Simulation summary

Calculations on PtLi8 [I4/mmm] (-3.6% biaxial strain in the (001) plane, other dimensions held) with GGA-PBEsol yield an average DOS within approximately ±0.2 eV of the Fermi level of 0.389 states/eV per atom, a strain energy of 8.212 meV per atom and an average of the two in-plane principal stresses (tension taken as positive) of -1.889 GPa.
With HSE, we obtain for the La2Ni2GeSi(11-20) surface [P-6m2, No. 187] (film thickness 6.1 Å) an average DOS within approximately ±0.2 eV of the Fermi level of 0.730 states/eV per atom.
With LDA, we obtain for Cu5Sn [C2, No. 5] an average DOS within approximately ±0.2 eV of the Fermi level of 0.288 states/eV per atom.
Calculations on In2AlP2Sb [P-3m1, No. 164] with optB88-vdW yield an average DOS within approximately ±0.2 eV of the Fermi level of 0.393 states/eV per atom.
Calculations on Sn4CSi3 [Amm2, No. 38] ((001) biaxial strain, ε = +1%) with r²SCAN yield an average DOS within approximately ±0.2 eV of the Fermi level of 0.087 states/eV per atom, a strain energy of 1.651 meV per atom and an average of the two in-plane principal stresses (tension taken as positive) of 1.123 GPa.
Calculations on HfZr [P-6m2] (+3% biaxial strain in the (0001) plane) with GGA-PBEsol yield an average DOS within approximately ±0.2 eV of the Fermi level of 0.942 states/eV per atom, a Fermi velocity averaged over the Fermi surface of 3.097 10⁵ m/s, a strain energy of 21.05 meV per atom and an average of the two in-plane principal stresses (tension taken as positive) of 5.007 GPa.
With GGA-PBEsol, we obtain for Fe4InGaN2 [P-6m2, No. 187] an average DOS within approximately ±0.2 eV of the Fermi level of 0.586 states/eV per atom, a spin polarization near the Fermi level of -19.97 %, a polycrystalline shear modulus in the Voigt-Reuss-Hill approximation of 85.02 GPa, an E_VRH of 222.0 GPa, an elastic stiffness c11 of 327.1 GPa and an elastic stiffness c12 of 145.2 GPa.
With GGA-PBEsol, we obtain for SrAgPdGe2 [I-4m2, No. 119] an average DOS within approximately ±0.2 eV of the Fermi level of 0.468 states/eV per atom, a polycrystalline shear modulus in the Voigt-Reuss-Hill approximation of 35.08 GPa, an E_VRH of 92.31 GPa, an elastic stiffness c11 of 138.0 GPa, an elastic stiffness c12 of 37.43 GPa and an elastic stiffness c13 of 68.60 GPa.
With SCAN+rVV10, we obtain for L12 CrPt3 an average DOS within approximately ±0.2 eV of the Fermi level of 1.064 states/eV per atom, a Fermi velocity averaged over the Fermi surface of 3.676 10⁵ m/s, a spin polarization near the Fermi level of 53.65 % and a maximum spin magnetic moment on a single atom of 3.037 μB. Experiment gives it an ordered moment of 2.88 μB (for Cr, polarized neutron diffraction).
With GGA-PBEsol, we obtain for CaZn4 [I4/mmm] an average DOS within approximately ±0.2 eV of the Fermi level of 0.480 states/eV per atom, an orientationally averaged unscreened plasma frequency of 7.493 eV, a basal-plane Drude plasma energy ħω_p of 7.707 eV, a c-axis Drude plasma frequency of 7.048 eV, a ρ × λ (directional average) of 8.200 10⁻¹⁶ Ω m² and a basal-plane ρλ of 7.508 10⁻¹⁶ Ω m².
Calculations on purple plague (AuAl2) (strained +4.5% in shear between [001] and [110]) with r²SCAN yield an average DOS within approximately ±0.2 eV of the Fermi level of 0.292 states/eV per atom, a Fermi velocity averaged over the Fermi surface of 10.88 10⁵ m/s, a strain energy of 5.783 meV per atom and a shear stress σs of 2.475 GPa.
With LDA, we obtain for PdCo2Pt5Ni2 [P2/m] an average DOS within approximately ±0.2 eV of the Fermi level of 1.307 states/eV per atom, a spin polarization near the Fermi level of -42.58 % and a maximum spin magnetic moment on a single atom of 1.833 μB.
With OFR2, we obtain for Pt5Sn2 [P4/mmm] an average DOS within approximately ±0.2 eV of the Fermi level of 0.204 states/eV per atom.
Calculations on Pb5C4Ge [I-4m2] (+1% biaxial strain in the (001) plane, other dimensions held) with GGA-PBEsol yield an average DOS within approximately ±0.2 eV of the Fermi level of 0.143 states/eV per atom, a strain energy of 2.103 meV per atom and an average of the two in-plane principal stresses (tension taken as positive) of 1.598 GPa.
Calculations on YCoRuGe2 [I-4m2, No. 119] with GGA-PBEsol yield an average DOS within approximately ±0.2 eV of the Fermi level of 0.441 states/eV per atom.
With LDA, we obtain for VSn [P213] an average DOS within approximately ±0.2 eV of the Fermi level of 0.698 states/eV per atom.
With optB88-vdW, we obtain for RuRh4Al5 [P4/mmm, No. 123] an average DOS within approximately ±0.2 eV of the Fermi level of 0.230 states/eV per atom.
Calculations on the (110) surface of RuPtNiAl3 [P4mm] (6.4 Å film) with HSE (remark: doubtful) yield an average DOS within approximately ±0.2 eV of the Fermi level of 0.221 states/eV per atom.
With AM05, we obtain for Ti5Mo4Co [P4/mmm, No. 123] an average DOS within approximately ±0.2 eV of the Fermi level of 1.386 states/eV per atom, a spin polarization near the Fermi level of -1.59 % and a maximum spin magnetic moment on a single atom of 0.497 μB.
With OFR2, we obtain for Ga3AlP2Sb2 [P3m1, No. 156] an average DOS within approximately ±0.2 eV of the Fermi level of 0.027 states/eV per atom.
With GGA-PBEsol, we obtain for Cs2MnBr4 (cesium tetrabromomanganate(II)) [I4/mmm, No. 139] (with the lattice vectors of Cs2MnCl4) an average DOS within approximately ±0.2 eV of the Fermi level of 0.035 states/eV per atom, a spin polarization near the Fermi level of -29.33 %, an elastic stiffness c11 of 64.19 GPa, an elastic stiffness c12 of 20.98 GPa, an elastic stiffness c13 of 24.37 GPa and an elastic stiffness c33 of 74.39 GPa.
Calculations on MoP [P-6m2] (-1% biaxial strain in the (11-20) plane) with HSE yield an average DOS within approximately ±0.2 eV of the Fermi level of 0.291 states/eV per atom, a Fermi velocity averaged over the Fermi surface of 7.815 10⁵ m/s, a strain energy of 4.822 meV per atom and an average of the two in-plane principal stresses (tension taken as positive) of -5.475 GPa.
Calculations on La2YO3 [P-3m1, No. 164] ((0001) biaxial strain, ε = -1.2%) with WC yield an average DOS within approximately ±0.2 eV of the Fermi level of 0.477 states/eV per atom.
Calculations on infinite-layer SrCuO2 [P4/mmm] (+2.25% uniaxial strain along [100]) with r2SCAN+D3(BJ) yield an average DOS within approximately ±0.2 eV of the Fermi level of 0.177 states/eV per atom and a Fermi velocity averaged over the Fermi surface of 6.834 10⁵ m/s.